First-principles data

[HSE] O3-RhNaO2 (R-3m): calculated electronic band gap = 3.22 eV; vs measured: band gap = 1.8 eV (298 K, UV-vis diffuse reflectance)
[r²SCAN] IrLaSbO6 (P-31m): mean density of states in a window of roughly ±0.4 eV centred on E_F = 0.251 states/eV per atom, near-E_F spin polarization = -70.22 %, maximum site-projected spin moment = 0.629 Bohr magnetons, energy relative to the P312 ordering = 31.76 meV per atom
[r²SCAN] Mn on amorphous HfSiO4 (remark: a learned potential made the glass; this method failed a lab check: effective work function on HfO₂): eWF = 4.40 eV
[r2SCAN+U] nickel(II) phosphate (P-1): net spin moment = 0.00 μB per atom
[r2SCAN+SOC] NiP2Se6 (C2) (remark: The undoped crystal's own electrons and holes change the coefficient by 10 μV/K or more up to 10¹⁸ per cm³ at 300 K, up to 10²⁰ at 600 K and up to 10²¹ at 900 K, and the second set's often at heavier doping and lower temperature too. Those values, of which some even have their sign reversed, hang on the gap, and on giving electrons and holes the same relaxation time. r2SCAN usually makes a gap too narrow. HSE06 gives these bands a gap of 0.56 eV): Seebeck coefficient α at 300 K without doping = 111 μV K⁻¹, Seebeck coefficient α at 600 K without doping = 2 μV K⁻¹, Seebeck coefficient α at 900 K without doping = -31 μV K⁻¹
[r²SCAN] In3Pd12Ge (P4/mmm): imaginary part of the dielectric constant due to interband transitions at 0.5 eV = 63, imaginary part of the dielectric constant due to interband transitions at 0.75 eV = 35, imaginary part of the dielectric constant due to interband transitions at 1 eV = 25, imaginary part of the dielectric constant due to interband transitions at 1.25 eV = 27, imaginary part of the dielectric constant due to interband transitions at 1.5 eV = 41, imaginary part of the dielectric constant due to interband transitions at 2 eV = 29
[r²SCAN] SrBaNH (Cm), -1% (010) biaxial strain: cell parameter a = 6.580 Å, b = 11.48 Å, c-axis length = 6.654 Å, crystal density = 4.756 g/cm3, mean distance to the closest neighbouring atom = 2.628 Å, shortest N–neighbor distance in the first coordination shell = 2.552 Å
[r²SCAN] Al2Ni4LaCa2 (C2/m): Re(ε) at 633 nm = -4.8, optical dielectric constant (imaginary part, 633 nm) = 15
[r²SCAN] Al9Rh3Sc2 (C2/c): volume per atom = 15.8 Å^3/atom
[r²SCAN] Mo3WNb4 (P4/mmm): DOS at the Fermi level = 0.56 per eV per atom
[WC] AlFeCo2 (Fm-3m): mean density of states in a window of roughly ±0.4 eV centred on E_F = 0.413 states/eV per atom, near-E_F spin polarization = 4.48 %, maximum site-projected spin moment = 2.693 Bohr magnetons; vs measured: CoFe0.5Al0.5 (Pm-3m): ordered moment = 2.68 μB (film, 10 nm, for Fe, 300 K, XMCD sum rules)
[HSE] CsIn2NpI6 (R3): calculated electronic band gap = 2.67 eV
[DD-RSH-CAM with spin-orbit coupling] Si2Se (Ama2): calculated electronic band gap = 0.82 eV
[HSE] Ag5LiF8 (C2): highest Ag on-site moment magnitude within atom-centered spheres = 0.57 Bohr magnetons, highest F on-site moment magnitude within atom-centered spheres = 0.11 Bohr magnetons
[r2SCAN+SOC] Cu2BaP4 (Fddd) (remark: The undoped crystal's own electrons and holes change the coefficient by 10 μV/K or more up to 10²¹ per cm³ at 300 K, up to 10²¹ at 600 K and up to 10²¹ at 900 K, and the second set's often at heavier doping and lower temperature too. Those values, of which some even have their sign reversed, hang on the overlap, and on giving electrons and holes the same relaxation time. r2SCAN can close a real gap. HSE06 gives these bands no gap): thermoelectric power of the undoped crystal parallel to the c axis at 300 K = -4 μV K⁻¹, thermoelectric power of the undoped crystal parallel to the c axis at 600 K = -10 μV K⁻¹, thermoelectric power of the undoped crystal parallel to the c axis at 900 K = -17 μV K⁻¹
[r²SCAN] amorphous Fe72B20Ta8 (remark: a learned potential made the glass): volumetric mass density = 8.57 g/cm3
[r²SCAN] Sr3Rh4Ge4 (I-43m): electron occupation of the 4d subshell per rhodium atom = 8.5, occupied Rh 4d band center relative to the Fermi level = -2.71 eV, electron occupation of the 4s subshell per germanium atom = 1.5, occupied Ge 4s band center relative to the Fermi level = -8.94 eV, electron occupation of the 4p subshell per germanium atom = 3.1, occupied Ge 4p band center relative to the Fermi level = -2.99 eV
[r²SCAN] Al5C3N (P63/mmc): gravimetric heat capacity (T = 300 K) = 0.802 J/(g K)
[r²SCAN] LaY2Ni9 (R-3m), (01-12) surface, ending in 3 Ni over Y: specific surface energy = 1.75 J/m²
[G0W0@r2SCAN] Li4OCl2 (I4/mmm): calculated minimum direct gap minus fundamental gap from G0W0, excluding exciton binding = 0.45 eV
[r2SCAN+SOC] cubic copper(I) nitride, mobile holes (h⁺) (remark: The undoped crystal's own electrons and holes change the coefficient by 10 μV/K or more up to 10¹⁸ per cm³ at 300 K, up to 10²⁰ at 600 K and up to 10²⁰ at 900 K, and the second set's often at heavier doping and lower temperature too. Those values, of which some even have their sign reversed, hang on the gap, and on giving electrons and holes the same relaxation time. r2SCAN usually makes a gap too narrow. HSE06 gives these bands a gap of 0.76 eV): thermoelectric power (TEP) at 300 K with doping of 1e+18 per cubic centimetre = 96 μV K⁻¹, thermoelectric power (TEP) at 300 K with doping of 1e+19 per cubic centimetre = 300 μV K⁻¹, thermoelectric power (TEP) at 300 K with doping of 1e+20 per cubic centimetre = 181 μV K⁻¹, thermoelectric power (TEP) at 300 K with doping of 1e+21 per cubic centimetre = 60 μV K⁻¹
[HSE06+SOC] Y2Hf2O5S2 (I4/mmm), holes: highest power factor normalised by the relaxation time at 300 K = 6.6 ×10¹⁰ W/(m K² s), highest power factor normalised by the relaxation time at 600 K = 16 ×10¹⁰ W/(m K² s), highest power factor normalised by the relaxation time at 900 K = 24 ×10¹⁰ W/(m K² s)
[MACE-MPA-0 (machine-learned potential)] RbSeO4 (P-1): lowest optical phonon frequency at Γ (imaginary shown as negative) = 38.60 cm⁻¹
[r²SCAN] Ga4Ba3O9 (P-1): energy separation between the two highest valence bands = 0.01 eV
[r²SCAN] potassium yttrium borohydride (Cmcm): K-site V_zz = 1.01 ×10²¹ V/m², K-site field-gradient asymmetry parameter = 0.19, K quadrupolar coupling constant C_Q (absolute value) = 1.47 MHz, highest zero-field quadrupole resonance frequency of the K nuclei = 0.738 MHz, Y-site V_zz = -2.13 ×10²¹ V/m², Y-site field-gradient asymmetry parameter = 0.55
[r²SCAN] ZnPdCa3 (P21/m): resistivity–mean free path product along the worst axis = 27.7 ×10⁻¹⁶ Ω m²
[r²SCAN] GaCoMnV (P-43m): electron occupation of the 3d subshell per vanadium atom = 3.9, occupied V 3d band center relative to the Fermi level = -1.98 eV, electron occupation of the 3d subshell per manganese atom = 5.8, occupied Mn 3d band center relative to the Fermi level = -2.19 eV, electron occupation of the 3d subshell per cobalt atom = 7.9, occupied Co 3d band center relative to the Fermi level = -2.11 eV
[MACE-MPA-0 (machine-learned potential)] Ag2PS3 (Imm2): shear modulus (VRH average) = 13.13 GPa, Young's modulus (Voigt–Reuss–Hill average) = 36.33 GPa, VRH Poisson's ratio = 0.384, speed of sound (longitudinal, polycrystalline) = 3.988 km s⁻¹, speed of sound (shear waves, polycrystal) = 1.734 km s⁻¹, Θ_D (elastic) = 208.9 K
[HSE] LaCsSe2 (R-3m): calculated minimum direct band gap = 3.305 eV
[r2SCAN with HSE06 band edges] bixbyite lutetia, Lu_i (remark: further charges may be stable): charge-state transition level (3+/2+) referenced to the VBM = 3.80 eV, charge-state transition level (3+/2+) under the CBM = 1.56 eV, charge-state transition level (2+/1+) referenced to the VBM = 4.42 eV, charge-state transition level (2+/1+) under the CBM = 0.94 eV, charge-state transition level (1+/0) referenced to the VBM = 5.32 eV, charge-state transition level (1+/0) under the CBM = 0.04 eV
[r2SCAN+U+rVV10] CsW3Br3Cl4 (P-31c): bulk modulus K = 15 GPa
[r²SCAN] NiCu9 (Cm), -1% uniaxial strain along [001]: cell parameter a = 15.51 Å, b = 2.535 Å, c-axis length = 5.940 Å, crystal density = 9.235 g/cm3, mean distance to the closest neighbouring atom = 2.500 Å, shortest Cu–neighbor distance in the first coordination shell = 2.487 Å